Calculated properties

Crystal	Symmetry	Case	Functional	Remark	Result	lab value
Si2SeS3	C2	-	PET-OMAD-S (machine-learned potential)	-	α_V/3 (300 K) 18.11 ×10⁻⁶ K⁻¹; Grüneisen coefficient at a temperature of 300 K 0.821; heat capacity C_p at 300 K 127.50 J/(mol K); S at 298.15 K 160.44 J/(mol K)	-
BaGe2Ni4Sr	P-6m2	-	r2SCAN	-	formation energy relative to the convex hull 21 meV atom⁻¹; atomization energy per atom 4.17 eV per atom; density of states at the Fermi level 0.63 per eV per atom; γ_band 11.92 mJ/(mol K²); calculated density 6.35 g/cm³	-
B2Fe2OsZr	Cmmm	-	PBEsol+DMFT	-	γ_el 25.740 mJ/(mol K²)	-
Br9K3Mn2Tl	P-3m1	-	r²SCAN+U+rVV10	-	formation energy relative to the convex hull 87 meV atom⁻¹; density of states at the Fermi level 0.12 per eV per atom; γ_band 4.1 mJ/(mol K²); calculated density 3.93 g/cm³; formation energy E_f calculated with spin–orbit coupling (SOC) -1.361 eV per atom	-
BaNb4O6	P4/mmm	-	r2SCAN	-	constant-volume heat capacity at 50 K 31 J/(mol K); constant-volume heat capacity at 100 K 92 J/(mol K); constant-volume heat capacity at 200 K 179 J/(mol K); constant-volume heat capacity at 298 K 220 J/(mol K); constant-volume heat capacity at 600 K 258 J/(mol K); constant-volume heat capacity at 1000 K 268 J/(mol K)	-
Ga5Mn2Ti4	P2/m	-	r2SCAN	-	formation energy relative to the convex hull 120 meV atom⁻¹; atomization energy per atom 3.91 eV per atom; density of states at the Fermi level 0.53 per eV per atom; γ_band 13.6 mJ/(mol K²); calculated density 6.30 g/cm³	-
Au2S	Pn-3m	-	r2SCAN	-	vibrational entropy S_vib at T = 50 K 40.2 J/(mol K); vibrational entropy S_vib at T = 100 K 70.2 J/(mol K); vibrational entropy S_vib at T = 200 K 108.6 J/(mol K); vibrational entropy S_vib at T = 298 K 134.7 J/(mol K); vibrational entropy S_vib at T = 600 K 184.5 J/(mol K); vibrational entropy S_vib at T = 1000 K 222.3 J/(mol K)	standard entropy 128 J/(mol K) (298.15 K, temperature dependence of solid-state galvanic cell EMF)
Co7Ti6	R-3m	(10-11) surface plane, 4.0 Å thick film	PBEsol+DMFT	-	γ_el 112.10 mJ/(mol K²)	-
HfFeAlH	C2/m	double counting: fixed, bands: r2scan, kelvin: 600	r²SCAN+DMFT at 600 K with a fixed double counting	-	magnetic-ion contribution to the states at the poorer edge of the DMFT gap (0 if there is no gap or a wide band sets it) 0.00 %; electronic heat capacity coefficient by DMFT 25.2 mJ/(mol K²)	-
Ge4PdRh3Sr2	P-4m2	-	r2SCAN	-	formation energy relative to the convex hull 97 meV atom⁻¹; atomization energy per atom 4.68 eV per atom; density of states at the Fermi level 0.74 per eV per atom; γ_band 17.4 mJ/(mol K²); calculated density 7.70 g/cm³	-
Co4PdPt	P2/m	in the MnCo4Pd lattice	PBEsol+DMFT	-	γ_el 112.38 mJ/(mol K²)	-
HfCoNiAl	F-43m	-	r2SCAN	-	formation energy relative to the convex hull 3 meV atom⁻¹; atomization energy per atom 5.43 eV per atom; density of states at the Fermi level 0.20 per eV per atom; γ_band 1.88 mJ/(mol K²); calculated density 9.65 g/cm³; formation energy E_f calculated with spin–orbit coupling (SOC) -0.602 eV per atom	-
Al3C3Ti4V2	C2/c	-	r2SCAN	-	formation energy relative to the convex hull 0.0 meV atom⁻¹; atomization energy per atom 5.87 eV per atom; density of states at the Fermi level 0.45 per eV per atom; γ_band 12.6 mJ/(mol K²); calculated density 4.34 g/cm³	-
BaLa2O7W	P2_1/c	-	r2SCAN	-	vibrational entropy S_vib at T = 50 K 25 J/(mol K); vibrational entropy S_vib at T = 100 K 79 J/(mol K); vibrational entropy S_vib at T = 200 K 183 J/(mol K); vibrational entropy S_vib at T = 298 K 264 J/(mol K); vibrational entropy S_vib at T = 600 K 434 J/(mol K); vibrational entropy S_vib at T = 1000 K 570 J/(mol K)	-
Y4FeGa	P-1	-	r2SCAN	-	formation energy relative to the convex hull 110 meV atom⁻¹; atomization energy per atom 4.16 eV per atom; density of states at the Fermi level 0.67 per eV per atom; γ_band 9.54 mJ/(mol K²); calculated density 5.06 g/cm³	-
Cu6LaZn6	Immm	-	r2SCAN	-	formation energy relative to the convex hull 52 meV atom⁻¹; atomization energy per atom 2.94 eV per atom; density of states at the Fermi level 0.42 per eV per atom; γ_band 12.9 mJ/(mol K²); calculated density 8.05 g/cm³	-
NpTe3	Cmcm	-	r²SCAN+rVV10	-	formation energy relative to the convex hull 0.0 meV atom⁻¹; atomization energy per atom 4.07 eV per atom; density of states at the Fermi level 0.28 per eV per atom; γ_band 2.64 mJ/(mol K²); calculated density 8.34 g/cm³; formation energy E_f calculated with spin–orbit coupling (SOC) -0.908 eV per atom	-
Al3PtSr	I4mm	-	r2SCAN	-	formation energy relative to the convex hull 65 meV atom⁻¹; atomization energy per atom 4.38 eV per atom; density of states at the Fermi level 0.40 per eV per atom; γ_band 4.70 mJ/(mol K²); calculated density 5.82 g/cm³; formation energy E_f calculated with spin–orbit coupling (SOC) -0.719 eV per atom	-
AgSnY2	Amm2	-	r2SCAN	-	formation energy relative to the convex hull 68 meV atom⁻¹; atomization energy per atom 4.19 eV per atom; density of states at the Fermi level 0.50 per eV per atom; γ_band 4.72 mJ/(mol K²); calculated density 6.31 g/cm³; formation energy E_f calculated with spin–orbit coupling (SOC) -0.603 eV per atom	-
As2CuGa3Te2	P-4m2	-	r²SCAN+rVV10, harmonic, at constant volume	-	lattice specific heat at 298 K in the harmonic approximation (r2SCAN) 188.8 J/(mol K)	-
ScS	P63/mmc	-	PBEsol	-	lowest Γ-point phonon frequency excluding acoustic modes (imaginary reported as negative) 211.0 1/cm; α_V/3 (300 K) 10.31 ×10⁻⁶ K⁻¹; linear thermal expansion coefficient perpendicular to the c axis at 300 K 10.57 ×10⁻⁶ K⁻¹; linear thermal expansion coefficient parallel to the c axis at 300 K 9.781 ×10⁻⁶ K⁻¹; Grüneisen coefficient at a temperature of 300 K 1.531; heat capacity C_p at 300 K 46.02 J/(mol K)	-
Au3PtZr4	Cm	-	r2SCAN	-	formation energy relative to the convex hull 25 meV atom⁻¹; atomization energy per atom 5.56 eV per atom; density of states at the Fermi level 0.76 per eV per atom; γ_band 14.40 mJ/(mol K²); calculated density 11.89 g/cm³; formation energy E_f calculated with spin–orbit coupling (SOC) -0.767 eV per atom	-
A15 HgTi3	Pm-3n	-	r2SCAN	-	formation energy relative to the convex hull 0.0 meV atom⁻¹; density of states at the Fermi level 0.83 per eV per atom; γ_band 7.80 mJ/(mol K²); calculated density 8.25 g/cm³; formation energy E_f calculated with spin–orbit coupling (SOC) -0.198 eV per atom	-
Co2Al5 with 2/8 of the Co sublattice occupied by Fe	-	-	r2SCAN	-	relative volume of formation -6.28 %; Δ_fH -0.367 eV/atom; energy with respect to the most stable combination of other phases -0.0079 eV/atom	-
NbZr2	C2/m	-	r2SCAN	-	formation energy relative to the convex hull 75 meV atom⁻¹; atomization energy per atom 5.86 eV per atom; density of states at the Fermi level 1.26 per eV per atom; γ_band 8.91 mJ/(mol K²); calculated density 7.13 g/cm³	-
Ag2Sr2Y	P4/mbm	-	r2SCAN	-	formation energy relative to the convex hull 93 meV atom⁻¹; atomization energy per atom 2.84 eV per atom; density of states at the Fermi level 0.67 per eV per atom; γ_band 7.85 mJ/(mol K²); calculated density 5.07 g/cm³	-
In3LaS6	P2_1/m	-	r2SCAN	-	constant-volume heat capacity at 50 K 70 J/(mol K); constant-volume heat capacity at 100 K 148 J/(mol K); constant-volume heat capacity at 200 K 213 J/(mol K); constant-volume heat capacity at 298 K 231 J/(mol K); constant-volume heat capacity at 600 K 245 J/(mol K); constant-volume heat capacity at 1000 K 248 J/(mol K)	-
Co2Y13	P-1	-	r²SCAN+DMFT at 600 K with a fixed double counting	-	magnetic-ion contribution to the states at the poorer edge of the DMFT gap (0 if there is no gap or a wide band sets it) 0.00 %; electronic heat capacity coefficient by DMFT 56.2 mJ/(mol K²)	-
Ag4CuNi4	C2/m	-	PBEsol+DMFT	-	γ_el 52.803 mJ/(mol K²)	-
non-crystalline B45N40H15 (at.%, density 2.411 g/cm³)	-	-	r²SCAN+rVV10	a learned potential made the glass	phonon entropy S_ph (T = 300 K) 0.728 k_B per atom; ZPVE 168 meV atom⁻¹	-
Ru2TaGe	I4/mmm	-	r2SCAN	-	formation energy relative to the convex hull 33 meV atom⁻¹; atomization energy per atom 6.51 eV per atom; density of states at the Fermi level 0.34 per eV per atom; γ_band 3.16 mJ/(mol K²); calculated density 12.91 g/cm³; formation energy E_f calculated with spin–orbit coupling (SOC) -0.401 eV per atom	-
AcLiO8Tl4	R3m	-	r2SCAN	-	formation energy relative to the convex hull 91 meV atom⁻¹; atomization energy per atom 3.93 eV per atom; density of states at the Fermi level 0.06 per eV per atom; γ_band 2.0 mJ/(mol K²); calculated density 8.91 g/cm³; formation energy E_f calculated with spin–orbit coupling (SOC) -1.325 eV per atom	-